Computed values

Within r²SCAN, Y2Co2Ga in Cmmm is found to have an E_f of -0.3 eV per atom. Within r²SCAN+rVV10 and r²SCAN, RbAuSe in Cmcm is found to have an electron Fröhlich parameter αe of 1.72, an electron polaron stabilization energy of 22 meV, an e⁻ polaron eff. mass of 0.51 mₑ, a hole Fröhlich coupling constant of 2.55, a binding energy E_pol of a hole polaron of 34 meV and a hole polaron effective mass of 1.4 mₑ. MgCdZnSe3 in R3m was studied in HSEsol, where its incompressibility equals 57 GPa. Within r²SCAN+rVV10 with HSE06 band edges, a Pmc2_1 AlInN2(110) [wurtzite (10-10)]/P-3m1 CaMg2N2(10-11) junction is found to have a barrier height for holes going from the film to the substrate of -0.27 eV and a barrier height for electrons going from the substrate to the film of -1.06 eV. Within r²SCAN+U, Li2Ni3RhO8 in C2/m is found to have a zz component of the Li electric-field-gradient tensor in its principal axis system of -0.045 ×10²¹ V/m², a quadrupole asymmetry parameter for lithium of 0.31, an unsigned quadrupole coupling constant (QCC) of Li of 0.044 MHz, a maximum lithium nuclear quadrupole resonance (NQR) frequency of 0.022 MHz, a zz component of the Rh electric-field-gradient tensor in its principal axis system of -3.06 ×10²¹ V/m² and a quadrupole asymmetry parameter for rhodium of 0.17. Au at the Si position (site 2 of 3) in pentaniobium trisilicide (Nb5Si3) in Fmmm (1 in every 12 substituted) was studied in GGA-PBEsol (remark: doubtful), where its substitution energy equals 2.3 eV. LaErSc2O6 in Pmc2_1 (temperature: 300) was studied in HSE, where its lattice contribution to the thermal conductivity at 300 K, maximum over all directions (Boltzmann transport, HSE06) equals 2.38 W/(m K), its Tr(κL)/3 of the isotope-pure crystal at 300 K from the phonon Boltzmann equation with HSE06 equals 2.25 W/(m K), its four-phonon scattering rate normalized to the total rate for heat-carrying phonons at 300 K (BTE at the HSE06 level) equals 21.0 %, its Λ50 at 300 K (phonon BTE, HSE06) equals 29.7 nm, its lattice thermal conductivity along the a axis at 300 K from the Boltzmann transport equation with HSE06 equals 1.98 W/(m K) and its bb component of the lattice thermal conductivity tensor at 300 K (BTE with HSE06 force constants) equals 2.37 W/(m K). Within r²SCAN, Rb3Ba70(BO3)24P23 in P-3m1 is found to have a mass density of 4.57 g/cm³ and a crystal binding energy relative to isolated atoms of 5.46 eV per atom. When BP (F-43m) is measured, the smallest direct gap is 4.25 eV (film, photo- and electroreflectance). c-boron monophosphide was studied in GW (G0W0@r²SCAN), where its computed minimum vertical gap between the valence and conduction bands equals 4.52 eV, its quasiparticle residue at the top of the valence band equals 0.80 and its quasiparticle weight at the conduction band minimum equals 0.81. a-Si0.64Ti0.25Al0.11O1.945 was studied in r²SCAN+rVV10 (remark: a learned potential made the glass), where its harmonic vibrational heat capacity per unit mass at 500 K equals 0.926 J/g·K and its harmonic vibrational heat capacity per unit mass at 600 K equals 0.981 J/g·K. Within r²SCAN with HSE06 band edges, a Ti self-interstitial in Ruddlesden–Popper Sr3Ti2O7 in I4/mmm (defect formation energy minimized over growth conditions) (remark: further charges may be stable) is found to have a formation energy in the +4 charge state with the Fermi level at the valence band maximum of -10.39 eV, a formation energy in the +3 charge state with the Fermi level at the valence band maximum of -6.97 eV and a formation energy in the +2 charge state with the Fermi level at the valence band maximum of -3.54 eV. TbBi2O4Br in P4/mmm (at 300 K) was studied in r²SCAN, where its phonon thermal conductivity (κph) equals 7.1 W/(m K), its isotopically pure lattice thermal conductivity equals 7.1 W/(m K), its lattice thermal conductivity of a polycrystal with 100 nm grains equals 4.9 W/(m K), its lattice thermal diffusivity αL equals 3.5 mm²/s, its CV equals 2.03 MJ/(m³ K) and its anharmonic phonon linewidth as a percentage of phonon frequency (weighted by heat capacity) equals 2.7. Ti3Pt2Si in P4/mmm (on the lattice of Ti3Pt2Ga) was studied in r²SCAN, where its DOS near EF (about ±0.2 eV) equals 0.873 states/eV per atom. Within r²SCAN, Cu2MnGaS4 in I-42m is found to have a modulus of rigidity of 24.3 GPa, a Young's modulus (Y) of 66.1 GPa, a Poisson's ratio ν of 0.36, a mass density of 4.18 g/cm³, a K of 77.7 GPa and a Ranganathan–Ostoja-Starzewski anisotropy index of 1.0. Within r²SCAN+rVV10 shifted to the HSE06 gap, 2H-tungsten(IV) telluride is found to have an index of refraction at 589 nm for light polarized perpendicular to the c-axis of 4.83 and a refractive index along the c axis at 589 nm of 3.80. Interstitial H in LaYSiO4Te in Pbcm was studied in r²SCAN, against HSE06's band edges, where its donor level below the CBM equals 1.85 eV, its acceptor ionization energy ΔEA from the valence band edge equals 1.12 eV, its distance of the deepest charge transition level from the closer band edge equals 1.12 eV and its ΔE_form(H_i, q = +1) at the VBM equals 0.99 eV. HfRh3Si2 in C2/m was studied in r²SCAN, where its mean Bader atomic volume of hafnium equals 13.8 Å3, its mean Bader atomic volume of rhodium equals 17.8 Å3 and its mean Bader atomic volume of silicon equals 11.2 Å3. Rb2Mo3As3 in P-6m2 was studied in r²SCAN+rVV10, where its width of the energy range where the principal components of Re ε differ in sign equals 0.00 eV and its mean imaginary part of the interband dielectric function from 800 to 2500 nm equals 4.5. As measured, KH2PO3S (Cm) has a volume of 14.40 Å³/atom (293 K, diffraction). Within HSE, KH2PO3S in Cm is found to have an average volume per atom of 15 Å³/atom. Within HISS, oxygen (O) in P4_2/mnm (at 3 GPa) is found to have a maximum local spin moment of 0.658 Bohr magnetons. Fm-3m Ir(111)/Pm-3m TmTl(111) was studied in r²SCAN+rVV10, where its work per unit area to separate the interface into two free surfaces equals 3.96 J m⁻², its shortest interatomic distance across the interface equals 2.67 Å and its interfacial contact potential equals 2.57 eV. Within r²SCAN+rVV10, C28H28N2NiO2S4 in P-1 is found to have a 2p-projected electron count per N site in the occupied bands of 3.4, a centre of gravity of the occupied N 2p states with respect to the top of the valence band of -5.65 eV, a 1s-projected electron count per H site in the occupied bands of 0.7, a centre of gravity of the occupied H 1s states with respect to the top of the valence band of -6.61 eV, a 3d-projected electron count per Ni site in the occupied bands of 8.4 and a centre of gravity of the occupied Ni 3d states with respect to the top of the valence band of -2.08 eV. Within optB88-vdW, Au at the Pt position (next to 5 Al and 7 Pt) in Pt5Al3 in Pbam (1 in every 20 substituted) is found to have a DOS near EF (about ±0.4 eV) of 0.310 states/eV per atom. Within r²SCAN, Sr6TiRu2O12 in C2/m is found to have a F_vib(50 K) of 55 meV per atom, a F_vib(100 K) of 53 meV per atom, a F_vib(200 K) of 41 meV per atom, a F_vib(298 K) of 22 meV per atom, a F_vib(600 K) of -78 meV per atom and a F_vib(1000 K) of -266 meV per atom. Within r²SCAN+rVV10, Pm-3m ScPt(110) on Pm-3m MgAu(110) is found to have a work per unit area to separate the interface into two free surfaces of 2.53 J m⁻², a shortest interatomic distance across the interface of 2.86 Å and an interfacial contact potential of -0.44 eV. Within r²SCAN+rVV10, ZrPdCu in I4mm is found to have a crystal elongation from the Wulff construction of 1.14, a flatness of the Wulff polyhedron of 1, a percentage of total facet area from the dominant form in the equilibrium morphology of 32 %, a weighted surface energy of the Wulff shape of 2.08 J m⁻², a 5 nm particle formation energy of -0.235 eV per atom and a sphericity of the equilibrium crystal shape of 0.94. Mg2Ga5Al in Pbam was studied in r²SCAN, where its unsigned quadrupole coupling constant (QCC) of Al equals 1.52 MHz and its maximum aluminum nuclear quadrupole resonance (NQR) frequency equals 0.439 MHz. La2Fe3Co in R-3m was studied in r²SCAN, where its 3d-projected electron count per Fe site in the occupied bands equals 6.7 and its iron 3d band centre (filled states only, Fermi level at zero) equals -2.63 eV. Within r²SCAN+rVV10, C2H2BClF3N in P-1 is found to have a DOS effective mass md* of the conduction band of 17 mₑ, an effective density of states at the conduction band edge at 300 K of 1.8e+21 cm⁻³, an E_CB2 − E_CB1 of 0.00 eV, a hole effective mass mh* of 10 mₑ, a density-of-states mass md* for holes of 10 mₑ and a valence band effective density of states Nv at 300 K of 8.4e+20 cm⁻³. Within r²SCAN+U, MgMnV(PO4)2F2 in P-1 is found to have a u_rms(Mg) along a at 298 K of 0.083 Å, a r.m.s. amplitude of vibration of magnesium parallel to the b axis at 298 K of 0.064 Å, a root-mean-square displacement of magnesium along the c axis at 298 K of 0.094 Å, a u_rms(Mn) along a at 298 K of 0.092 Å, a r.m.s. amplitude of vibration of manganese parallel to the b axis at 298 K of 0.061 Å and a root-mean-square displacement of manganese along the c axis at 298 K of 0.104 Å. Within r²SCAN, Y2RuGeSi in C2/m is found to have an E_f of -0.9 eV per atom. Within r²SCAN with spin–orbit coupling, electrons in Ca2GeS4 in Pnma is found to have a Seebeck coefficient at 900 K and a carrier concentration of 1e+18 cm⁻³ of -704 μV/K, a Seebeck coefficient at 900 K and a carrier concentration of 1e+19 cm⁻³ of -506 μV/K, a Seebeck coefficient at 900 K and a carrier concentration of 1e+20 cm⁻³ of -308 μV/K and a Seebeck coefficient at 900 K and a carrier concentration of 1e+21 cm⁻³ of -119 μV/K.